Computed values

Formula, Space group, Case, experimental value, Theory, Remark, Result
C7H5NO5Sr, "P-1, #2", free holes, -, r2SCAN+SOC, "The holes are so heavy that they may hop rather than move in bands, which the calculation assumes", "S (300 K, doping 1e+18 cm⁻³) 722 μV/K; S (300 K, doping 1e+19 cm⁻³) 524 μV/K; S (300 K, doping 1e+20 cm⁻³) 325 μV/K; S (300 K, doping 1e+21 cm⁻³) 128 μV/K"
CaCoNiGe2, "I-4m2, #119", -, -, DFT (LDA), doubtful, formation energy -0.58 eV/atom
Hf5ZrC4, "C2/m, #12", -, -, DFT (r2SCAN), -, shear modulus 99.1 GPa; E 251 GPa; Poisson ratio 0.27; density 11.4 g/cm³; bulk modulus (K) 177 GPa; AU 0.71
BaMnP2O7, "P-1, #2", -, -, r2SCAN+U and HSE06, -, frequency of the highest polar LO mode 1257 1/cm
Sc4RhSb, "P21/m, #11", -, -, DFT (r2SCAN), -, site-projected magnetic moment of Rh 0.03 μB; site-projected magnetic moment of Sb -0.04 μB
Cs2SnIBr3, "I4mm, #107", -, -, hybrid DFT (HSE06), -, calculated Eg^dir 1.53 eV; calculated SOC-corrected band gap 1.34 eV; calculated smallest same-k valence-to-conduction gap with SOC 1.34 eV
Pd2B/AlGaN2 (0001) stack, -, -, -, DFT (r2SCAN), -, interfacial energy 1.35 J/m²
Ca2GeSe3, Immm, -, -, r2SCAN+rVV10 shifted to the HSE06 gap, -, calculated energy difference ΔE (absorption onset minus band gap) 0.08 eV; direct absorption edge (α = 10 μm⁻¹) 2.02 eV; photovoltaic efficiency limit of a 0.5 μm film from direct optical transitions 21.9 %
GaAl3BAs5, R3m, -, -, DFT (PBEsol), -, cell volume per atom 21.0 Å3/atom
La2Ir4SbAs3, "P-4m2, #115", -, -, DFT (r2SCAN), -, DOS at the Fermi level 0.44 per eV per atom
In2Te3, Imm2, -, In2Te3 (F-43m): volume 35.18 Å³/atom (diffraction), r2SCAN+rVV10, -, cell volume per atom 36.0 Å3/atom
CsSr4YAs4, "Pmc21, #26", -, -, DFT (r2SCAN), -, formation energy -1.18 eV/atom
MgB4 (101) surface, "Pnma, #62", terminated by 2 B over B, -, DFT (r2SCAN), -, direction-averaged surface stress (tensile positive) 1.5 N/m
Sc2Ti3Ga4, P21/c, -, -, DFT (r2SCAN), -, number of 4p electrons per gallium atom in filled states 2.6; mean energy of the filled gallium 4p states measured from the Fermi level -2.08 eV
Sc2S5, P-1, -, -, r2SCAN+rVV10, -, cell volume per atom 22.1 Å3/atom
Ca2EuAsCl3, "P4/mmm, #123", -, -, r2SCAN+rVV10, -, Bader partial charge averaged over Ca sites 1.51 e; Bader partial charge averaged over Eu sites 1.47 e; Bader partial charge averaged over As sites -1.96 e; Bader partial charge averaged over Cl sites -0.85 e
HgNiF2, "Fdd2, #43", -, -, r2SCAN+U, -, convex hull distance ΔE_hull 256 meV atom⁻¹; density 7.47 g/cm³; DFT+SOC formation energy -1.460 eV/atom
Hg3Zn3SeS3Te2, "Cm, #8", -, -, Stillinger-Weber (force field), -, cell volume per atom 25.7 Å3/atom
La2Ir5Si4, "Fmmm, #69", -, -, DFT (r2SCAN), -, lightness (L*) 75; color coordinate a* 0.00; CIE b* 6; C* (CIELAB color) 6
Ba3SnO, "Imma, #74", -, -, r2SCAN+rVV10, -, DOS at the Fermi level 0.022 per eV per atom
SrGa2Se4, "I422, #97", -, -, r2SCAN+rVV10, -, electron band mass 0.34 mₑ
PtOF2, "Pca21, #29", Cl_O, -, r2SCAN+rVV10 with HSE06 band edges, further charges may be stable, "ZPL position for hole capture by a center of charge 0 1.57 eV; E_rel (h⁺ capture at q = 0) 0.21 eV; ⟨ħω⟩ (h⁺ capture, initial q = 0) 49 meV; Huang–Rhys factor (lower bound) for hole capture in the 0 charge state 4.2; classical activation energy for non-radiative capture of a hole by the defect with charge 0 2.25 eV; vertical emission energy for radiative hole capture by the 0 state 1.36 eV"
Cu5Au2Zn4, C2/m, -, -, DFT (r2SCAN), -, ratio of absorption cross-section to particle volume for a small sphere suspended in water at wavelengths of 400 to 700 nm 24 μm²/μm³; ratio of absorption cross-section to particle volume for a small sphere suspended in water at wavelengths of 700 to 1350 nm 1.0 μm²/μm³
PtIn8O8, "Fm-3m, #225", mobile electrons, -, r2SCAN+SOC, -, "S (900 K, doping 1e+18 cm⁻³) -385 μV/K; S (900 K, doping 1e+19 cm⁻³) -201 μV/K; S (900 K, doping 1e+20 cm⁻³) -72 μV/K"
β-Si3N4, -, Al_Si–O_N complex, -, hybrid DFT (HSE06), the host may rearrange around O_N(0), association energy for neutral defects (isolated defects minus complex) 4.89 eV
HoFeO3, Pnma, -, density 7.96 g/cm³ (orthorhombic perovskite), r2SCAN+U, 4f levels left out, convex hull distance ΔE_hull 0.0 meV atom⁻¹; density 8.01 g/cm³; M_tot (excl. 4f) 0.00 μB per formula unit
InSn2Sb, I-42d, -, -, r2SCAN+rVV10, -, calculated bandgap 0.00 eV
Ba2Ca2SbAsO, "I4mm, #107", -, -, r2SCAN+rVV10, -, Pugh's ratio B/G 1.52; longitudinal wave velocity 4.34 km s⁻¹; shear wave velocity 2.57 km s⁻¹; mean sound speed 2.84 km s⁻¹; θD 278 K; glass limit of κ_lat 0.57 W/(m K)
Mo3C2, "Pmn21, #31", -, -, linear response in r2SCAN, -, λe-ph 0.67
orthopyroxene MgGeO3, -, -, "MgGeO3 (C2/c): volume 10.88 Å³/atom (293 K, diffraction)", rigid-ion Morse (force field), -, cell volume per atom 12.0 Å3/atom
BaMgPt2In, "I-4m2, #119", -, -, DFT (r2SCAN), -, DOS at the Fermi level 0.46 per eV per atom
a-Si-K-P-O (cation ratio Si:K:P = 50:25:25), -, -, -, r2SCAN+rVV10, a learned potential made the glass, harmonic lattice specific heat CV at 100 K 0.319 J/(g K); harmonic lattice specific heat CV at 150 K 0.452 J/(g K); harmonic lattice specific heat CV at 200 K 0.562 J/(g K); harmonic lattice specific heat CV at 250 K 0.652 J/(g K); harmonic lattice specific heat CV at 300 K 0.728 J/(g K); harmonic lattice specific heat CV at 400 K 0.844 J/(g K)